Computed values

compound & space group & case & functional & remark & result & experiment \\
\hline
Hf-Fe compound HfFe & Pm$\bar{3}$m & - & r2SCAN + spin-orbit coupling & - & local orbital moment on Fe for spin quantisation along the c axis 0.003 Bohr magnetons; m$_{L}$(Fe) with spins along the a direction 0.003 Bohr magnetons & - \\
Hf2CrAl3 & P63/mmc & - & r2SCAN & - & on-site magnetic moment m_Hf -0.31 Bohr magnetons; on-site magnetic moment m_Cr 3.01 Bohr magnetons & - \\
Ba-Sr-Pt-Au compound BaSrPtAu & P3m1 & - & r2SCAN & - & unscreened free-electron (Drude) plasma energy 4.18 eV; minimum Drude plasma frequency over polarization directions 2.64 eV; energy of the lowest-lying plasmon 7.97 eV; LSPR quality factor −ε′/ε″ (λ = 633 nm) 0.38; α$_{s}$ (opaque sample) 52 %; light transmittance τ$_{v}$ of a 10 nm layer 54 % & - \\
Y-Mg-Ni-Ga compound Y$_{2}$MgNi$_{4}$Ga$_{3}$ & P$\bar{4}$m2 & - & r2SCAN & - & 4p orbital population per Ga atom (occupied states) 2.7; band center ε_4p − E$_{F}$ of occupied Ga states -2.83 eV & - \\
gallium aluminum antimonide Ga$_{4}$AlSb$_{5}$ & R3m & - & r2SCAN+rVV10 & - & energy separation between the two highest valence bands 0.00 eV & - \\
sodium indium molybdenum fluoride NaIn$_{2}$MoF$_{8}$ & C2/m & - & r2SCAN+U & - & absolute value of eQV_zz/h at the indium nucleus 377 MHz; highest In NQR frequency 62.8 MHz; electric field gradient (EFG) V$_{zz}$ at molybdenum nuclei -2.90 ×10²¹ V/m²; η of the EFG at Mo 0.35; absolute value of eQV_zz/h at the molybdenum nucleus 1.54 MHz; highest Mo NQR frequency 0.453 MHz & - \\
zirconium titanium indium nitride ZrTi$_{3}$In$_{2}$N$_{2}$ & P3m1 & - & r2SCAN & - & Zr 4d contribution to N(E$_{F}$) in states per eV per Zr atom 0.48; Ti 3d contribution to N(E$_{F}$) in states per eV per Ti atom 0.87; In 5s contribution to N(E$_{F}$) in states per eV per In atom 0.012; In 5p contribution to N(E$_{F}$) in states per eV per In atom 0.13; N 2p contribution to N(E$_{F}$) in states per eV per N atom 0.035 & - \\
Ba-Ir-Zn compound BaIr$_{2}$Zn$_{3}$ & Cmcm & - & r2SCAN & - & volume per atom 19.4 Å3/atom & - \\
calcium indium selenide CaInSe$_{2}$ & Fd$\bar{3}$m & - & r2SCAN+rVV10 & - & bulk modulus 53 GPa & - \\
CaO$_{4}$SiZn & Cmcm & - & HSE06 & - & computed band gap 4.89 eV & - \\
Ba$_{3}$NaO$_{6}$Sb & R$\bar{3}$c & neutral antimony monovacancy, 44-atom supercell & r2SCAN & - & net magnetic moment of the simulation cell (spin only) 5 Bohr magnetons; largest atomic spin magnetic moment 0.769 Bohr magnetons & - \\
Ca-Cu-Ga compound Ca$_{2}$CuGa$_{2}$ & C2/m & - & r2SCAN & - & avg. Bader vol. (Ca) 15.1 Å^3; avg. Bader vol. (Cu) 21.3 Å^3; avg. Bader vol. (Ga) 29.3 Å^3 & - \\
BaCa2Zn2Si2 & R-3m & - & r2SCAN & - & d$_{NN}$(Zn–Si) 2.56 angstrom; d$_{NN}$(Ca–Zn) 2.97 angstrom; d$_{NN}$(Ba–Si) 3.57 angstrom & - \\
cesium rubidium sodium fluoride Cs$_{4}$Rb$_{3}$NaF$_{8}$ & R$\bar{3}$m & - & r2SCAN shifted to the HSE06 gap & - & long-wavelength refractive index 1.48; high-frequency relative permittivity 2.20; real refractive index (589 nm) 1.49; zero-frequency electronic birefringence Δn(0) 0.004; refractive-index anisotropy at 589 nm 0.004; Abbe value 80 & - \\
scandium manganese gold carbide Sc$_{2}$MnAuC & P4/mmm & 4 GPa & HSE03 & not the ground state & computed band gap 0.00 eV & - \\
CaTi4O9 & P4/n & at 300 K & r2SCAN & - & lattice thermal conductivity κ$_{L}$ of an individual 100 nm crystallite along the a axis 4.7 W/m-K; b-axis lattice thermal conductivity of a single 100 nm grain 4.7 W/m-K; phonon thermal conductivity in the c direction inside one 100 nm grain 3.2 W/m-K & - \\
potassium mercury tin selenide K$_{2}$HgSnSe$_{4}$ & I$\bar{4}$2m & (110) surface & HSE06, as a correction to r2SCAN+rVV10 & about 2.2 eV more on a face of like energy & surface ionization energy I from DFT-HSE06 4.06 eV; electron affinity χ of the lowest-energy surface calculated with HSE06 1.55 eV & - \\
Cu$_{2}$GeO$_{4}$ & C2/c & -1.5% (110) biaxial strain & HSE06 & - & computed E$_{g}$^dir 3.880 eV; largest atomic spin magnetic moment 0.740 Bohr magnetons & unstrained Cu2GeO4 (I41/amd): ordered moment = 0.89 μB (for Cu, 2 K, neutron powder diffraction) \\
sodium calcium osmium oxide Na$_{3}$Ca$_{2}$OsO$_{6}$ & C2/m & - & r2SCAN & - & bulk modulus 84 GPa & - \\
yttrium silver copper oxide Y$_{2}$AgCuO$_{4}$ & P$\bar{6}$m2 & (0001) surface, terminated by half a plane of Ag, with O beneath, from the bulk band edges & HSE06 & - & surface electron affinity χ 0.79 eV & - \\
Cl$_{9}$Mn$_{5}$Te & P2$_{1}$2$_{1}$2 & - & HSE06 & - & computed band gap 1.81 eV & - \\
HP2-S$_{2}$Si & P2$_{1}$/c & silicon monovacancy, Wyck. 4e, frac. coords [0.06, 0.14, 0.34] & HSE06 & - & (1+/2+) thermodynamic transition level above the valence band edge 0.81 eV; (1+/2+) thermodynamic transition level below the conduction band edge 3.05 eV; (0/1+) thermodynamic transition level above the valence band edge 0.86 eV; (0/1+) thermodynamic transition level below the conduction band edge 3.00 eV; (2-/0) thermodynamic transition level above the valence band edge 2.87 eV; (2-/0) thermodynamic transition level below the conduction band edge 0.99 eV & - \\
RuPt & P4/nmm & - & rSCAN & - & near-Fermi-level density of states (DOS, window half-width ≈ 0.2 eV) 0.827 states/eV per atom; average band velocity magnitude at E$_{F}$ 5.585 10⁵ m/s & - \\
alpha-OPb & P4/nmm & sulfur on the oxygen site & DD-RSH-CAM & further charges may be stable & (0/2+) thermodynamic transition level above the valence band edge 0.70 eV; (0/2+) thermodynamic transition level below the conduction band edge 1.67 eV & - \\